monoclinic Y(CN2)F in #11, Zr_Y, in equilibrium with the host's decomposition products
functional: r2SCAN with HSE06 band edges
charge-state +1 formation energy (EF at the VB maximum): -0.38 eV
charge-state 0 formation energy (EF at the VB maximum): 2.88 eV
charge-state -1 formation energy (EF at the VB maximum): 7.29 eV

monoclinic Al4SiO8 in #12, Mg_Al, Wyckoff site 4i, x = 0.24, y = 0, z = 0.64
functional: r2SCAN with HSE06 band edges
remark: further charges may be stable
(−/0) defect level above the top of the valence band: 1.64 eV
(−/0) defect level below the bottom of the conduction band: 4.99 eV

trigonal tantalum tin platinum selenide TaSn2Pt2Se10 in #164
functional: rVV10
V/N: 24.2 Å³ per atom

CuAu-ordered CuInS2 in P-4m2
functional: r²SCAN
min. optical phonon freq. at Γ (imag. as negative): 66.32 1/cm

tetragonal Zr-Fe-Ir compound Zr2FeIr in #123
functional: r²SCAN
σ_abs/V for a small spherical nanoparticle in water at λ = 400–700 nm: 13 μm²/μm³
σ_abs/V for a small spherical nanoparticle in water at λ = 700–1350 nm: 5.4 μm²/μm³

monoclinic Ge2TeS2 in #9
functional: HSE06 with spin–orbit coupling
σ/τ (undoped, best-conducting axis, 900 K): 0.00020 ×10¹⁸ per Ω m s
second-highest principal conductivity over scattering time at 900 K without doping: 0.00011 ×10¹⁸ per Ω m s
σ/τ (no doping, third principal direction, T = 900 K): 3.7e-05 ×10¹⁸ per Ω m s

hexagonal Ce-Cd-Tl compound CeCdTl in #194
functional: r²SCAN
shear modulus G: 35.2 GPa
Young's modulus: 86.4 GPa
transverse contraction ratio: 0.23
density ρ: 9.26 g/cc
K: 50.2 GPa
universal elastic anisotropy index: 0.57

trigonal ordered Ba0.5Sr0.5PtAs in #164
functional: r2SCAN+rVV10
Ba 5d partial density of states at the Fermi level per eV per Ba atom: 0.34
Sr 4d partial density of states at the Fermi level per eV per Sr atom: 0.32
Pt 5d partial density of states at the Fermi level per eV per Pt atom: 0.72
As 4s partial density of states at the Fermi level per eV per As atom: 0.030
As 4p partial density of states at the Fermi level per eV per As atom: 0.93

monoclinic yttrium rhodium antimonide Y4RhSb in #11
functional: r²SCAN
V/N: 27.3 Å³ per atom

orthorhombic ordered CsI0.25Cl0.75 in #65
functional: r2SCAN with spin–orbit coupling
r²SCAN energy gap with spin-orbit interaction: 4.55 eV

Ca6PuO8 in Fm-3m
functional: r2SCAN+U
energy above the ground-state hull: 81 meV per atom
density ρ: 4.53 g/cc

tetragonal ytterbium manganese antimonide YbMnSb2 in #129
functional: HSE
max. atomic spin moment ms: 4.111 μ_B
experiment: YbMnSb2 (orthorhombic Pnma): ordered moment = 3.17 μB (single crystal, for Mn, single-crystal neutron diffraction)

Mg5NbRh6 in Cmmm
functional: r²SCAN
density ρ: 7.72 g/cc
decomposition energy ΔEd (compound minus competing phases): -21 meV per atom
energy of cohesion: 4.56 eV per atom
DOS at the Fermi level: 0.39 per eV per atom

hexagonal Co-Bi compound CoBi in #194
functional: DFT-LDA
incompressibility: 137 GPa

orthorhombic titanium boride Ti3B4 in #71
functional: HSE06 with spin–orbit coupling
intrinsic Seebeck coefficient along the c axis at 300 K: 4 μV/K
intrinsic Seebeck coefficient along the c axis at 600 K: 5 μV/K
intrinsic Seebeck coefficient along the c axis at 900 K: 6 μV/K

hexagonal La-In-Al compound La5InAl5 in #187
functional: r²SCAN
a-axis plasma energy: 2.1 eV
plasma frequency ωp along c: 2.1 eV

BaGa2O4 in Cmc21, holes
functional: r2SCAN with spin–orbit coupling
remark: The holes are so heavy that they may hop rather than move in bands, which the calculation assumes
highest power factor normalised by the relaxation time at 300 K: 4.8 ×10¹⁰ W/(m K² s)
highest power factor normalised by the relaxation time at 600 K: 5.2 ×10¹⁰ W/(m K² s)
highest power factor normalised by the relaxation time at 900 K: 5.5 ×10¹⁰ W/(m K² s)

iron-cobalt-niobium glass (65 at.% Fe, 18 at.% Co and 17 at.% Nb)
functional: r²SCAN
remark: a learned potential made the glass
harmonic specific heat at 100 K: 0.225 J/g·K
harmonic specific heat at 150 K: 0.300 J/g·K
harmonic specific heat at 200 K: 0.337 J/g·K
harmonic specific heat at 250 K: 0.356 J/g·K
harmonic specific heat at 300 K: 0.368 J/g·K
harmonic specific heat at 400 K: 0.380 J/g·K

hexagonal Zr-V-Ru compound Zr2V3Ru in #194
functional: r²SCAN
formation enthalpy: -0.27 eV per atom

β-TeO2 in #61
functional: HSE06+D3
V/N: 15.0 Å³ per atom
experiment: volume = 15.36 Å³/atom (diffraction)

Ba3Sr4O7 in Immm, -2.4% uniaxial strain along [001]
functional: r²SCAN
low-frequency dielectric constant: 44.0

In3Te2 in R-3m
functional: r2SCAN+rVV10
V/N: 30.1 Å³ per atom

Hf2Sn in I4/mmm
functional: HSE
remark: without LO-TO splitting
highest-frequency Γ mode without LO–TO splitting: 159 1/cm

monoclinic barium silver tungsten oxide Ba2AgWO6 in #12
functional: r²SCAN
energy above the ground-state hull: 42 meV per atom
energy of cohesion: 5.55 eV per atom
density ρ: 7.52 g/cc
ΔEf with SOC: -2.354 eV per atom

cubic Ca3NF3 in #221
functional: r²SCAN
average volume of calcium atoms by Bader partitioning: 12.2 Å^3
average volume of nitrogen atoms by Bader partitioning: 20.0 Å^3
average volume of fluorine atoms by Bader partitioning: 17.3 Å^3

tetragonal erbium silicide ErSi2 in #141
functional: r²SCAN
remark: metallic, and in good metals electrons carry most of the heat
B/G ratio: 2.88
compressional wave velocity: 4.60 km/s
vt: 2.24 km/s
Debye sound velocity vD: 2.51 km/s
Debye characteristic temperature: 282 K
minimum phonon thermal conductivity: 0.72 W/m·K

K3AgAu2Cl6 in C2/m
functional: GGA-PBEsol
V/N: 37.3 Å³ per atom

hexagonal W-Cr-Ir compound WCrIr6 in #187
functional: r²SCAN
shear modulus G: 190 GPa
Young's modulus: 481 GPa
transverse contraction ratio: 0.27
density ρ: 20.4 g/cc
K: 345 GPa
universal elastic anisotropy index: 0.22

orthorhombic KTlCdSnSe4 in #23
functional: GGA-PBEsol
incompressibility: 26 GPa

K2CuVS4 in Fddd
functional: r2SCAN+rVV10
electron effective mass along a: 1.8 m₀
electron effective mass me* along the b direction: 2.4 m₀
conduction-band effective mass along c: 16 m₀

tetragonal chromium niobium oxide CrNb5O6 in #123, j: 0.45, double counting: following, bands: pbesol, kelvin: 600
functional: PBEsol+DMFT at 600 K with J = 0.45 eV
share of the density of states projected onto magnetic ions at the poorer gap edge in dynamical mean-field theory (0 if there is no gap or a wide band sets it): 0.00 %

orthorhombic Ta-Rh-Pd compound TaRhPd in #63
functional: r²SCAN
ε′(633 nm): 16
imaginary part of the relative permittivity at 633 nm: 26